Calculated properties

We ran r2SCAN on Y2Ni4Sn3 (Cmce) and found that its volume is 18 Å³/atom.

We ran r2SCAN+rVV10 on NaLi3Pa2Te6 (C2/m) and found that its nearest neighbours (Li–Te) is 2.88 Å, its nearest neighbours (Pa–Te) is 2.94 Å and its nearest neighbours (Na–Te) is 3.20 Å.

When PaO2Br (Cmcm) is calculated with a fit to the RPA's screening (on r2SCAN's bands), the inverse range of the screening is 1.25 Å⁻¹.

When A15 Ti3Ir is calculated with r2SCAN, the ratio of the second-greatest to the greatest of the three principal plasma energies is 1, the share of sunlight that a flat surface absorbs is 38 %, the transmittance of daylight through a film 10 nm thick is 18 %, the plasmonic quality −ε1/ε2 at 633 nm is 0.20, the reflectance at 633 nm is 65 % and the contrast of the reflectance between polarisations at 633 nm is 0 points.

We ran r2SCAN+U shifted to the HSE06 gap on MgCrF6 (P312) and found that its refractive index at long wavelengths is 1.61, its electronic permittivity is 2.61, its refractive index at 589 nm is 1.64, its birefringence at long wavelengths is 0.015, its birefringence at 589 nm is 0.012 and its Abbe number is 25.

We ran r2SCAN on HfW (P21/m) and found that its density of states within about 0.2 eV of the Fermi level is 0.936 states/eV per atom, its mean Fermi velocity is 3.818 10⁵ m/s, its Drude plasma energy (mean over directions) is 5.268 eV and its resistivity times mean free path, ρλ (mean over directions) is 8.674 10⁻¹⁶ Ω m².

We ran r2SCAN+rVV10 on rhombohedral tin(II) telluride and found that its volume is 32 Å³/atom. Measurements on SnTe (Fm-3m) find a volume of 31.55 Å³/atom (diffraction).

When the AuAl2/Ge(111) metal-semiconductor junction is calculated with r2SCAN with HSE06 band edges (remark: this method failed its lab check), the electron barrier is 0.51 eV and the hole barrier is 0.15 eV.

We ran r2SCAN+U and HSE06 on HfV3O9 (Cc) and found that its largest shear thickness coupling k2 is 0.5 %, its largest clamped film e31f is 0.23 C/m² and its largest harvesting figure is 0.45 GPa.

We ran r2SCAN on strontium germanate (P-1) and found that its volume is 16 Å³/atom. Experimentally, SrGeO3 (C2/c) has a volume of 15.91 Å³/atom (293 K, diffraction).

We ran r2SCAN with HSE06 band edges on a V_Ge center in cubic dicalcium germanide (optimal growth conditions for forming the defect) (remark: further charges may be stable) and found that its formation energy with Fermi level at valence band top (charge +4) is 0.27 eV, its formation energy with Fermi level at valence band top (charge +3) is -0.57 eV, its formation energy with Fermi level at valence band top (charge +2) is -0.70 eV, its formation energy with Fermi level at valence band top (charge +1) is 0.23 eV and its formation energy with Fermi level at valence band top (charge 0) is 1.24 eV.

We ran HSE06 + SOC on BiRe2O6 (C2/c) and found that its undoped Seebeck coefficient with scattering by density of states (300 K) is 4 μV/K, its undoped Seebeck coefficient with scattering by density of states (600 K) is 23 μV/K and its undoped Seebeck coefficient with scattering by density of states (900 K) is 46 μV/K.

We ran r2SCAN+rVV10 on Ca3PbBr6Cl2 (C2/m) and found that its electron density of states mass is 1.4 m_e, its effective density of conduction states at 300 K is 4.1e+19 per cm³, its distance to the next conduction band is 0.35 eV, its hole mass is 1.7 m_e, its hole density of states mass is 2.5 m_e and its effective density of valence states at 300 K is 1e+20 per cm³.

We ran r2SCAN+rVV10 on cubic CaS(100)/cubic Ca3SnO(110) and found that its work of separation is 0.571 J/m², its shortest distance across is 2.70 Å and its interface dipole is -0.174 eV.

When TiV2Cl6 (C2/m) is calculated with r2SCAN+U+rVV10, the electron mass (along b) is 12 m_e.

We ran r2SCAN+D3(BJ) on a (010) slab of β-rubidium silanide (13.4 Å thin film) and found that its surface ionization energy is 4.0 eV.

We ran r2SCAN+rVV10 on TbFe(CN)6·4H2O (Cmcm) and found that its electron density of states mass is 4.8 m_e, its effective density of conduction states at 300 K is 2.7e+20 per cm³, its distance to the next conduction band of its spin is 3.34 eV, its hole mass is 6.3 m_e, its hole density of states mass is 5.3 m_e and its effective density of valence states at 300 K is 3.1e+20 per cm³.

When Hg3PaSe2Br6 (C2/m) is calculated with r2SCAN+rVV10, the energy above hull is 75 meV/atom, the cohesive energy is 2.83 eV/atom, the density is 6.10 g/cm³ and the formation energy with spin-orbit coupling is -0.889 eV/atom.

When CrIBr2 (C2) (FM) is calculated with r2SCAN+rVV10, the largest spin moment on one atom is 3.010 μB.

We ran r2SCAN on Zr6ON (R32) and found that its field gradient Vzz (O) is -0.34 ×10²¹ V/m², its field gradient's asymmetry (O) is 0.00, its quadrupole coupling size (O) is 0.210 MHz, its highest NQR line (O) is 0.063 MHz, its field gradient Vzz (N) is -0.23 ×10²¹ V/m² and its field gradient's asymmetry (N) is 0.00.

We ran r2SCAN on α-lanthanum scandium borate and found that its hole Frohlich coupling is 5.64 and its mean longitudinal polar phonon is 61 meV.

We ran PBEsol on BaCaF2 (R-3m) and found that its formation energy is -2.9 eV/atom.

We ran r2SCAN on Zr2TiSi2 (P4/mbm) and found that its formation energy is -0.9 eV/atom.

When InGaVF6 (P312) is calculated with r2SCAN+U and HSE06, the electronic permittivity is 2.46, the ionic permittivity is 8.40, the refractive index is 1.57, the birefringence is 0.002, the reflectance below the gap is 0.049 and the electronic polarisability is 11.5 Å³ per formula unit.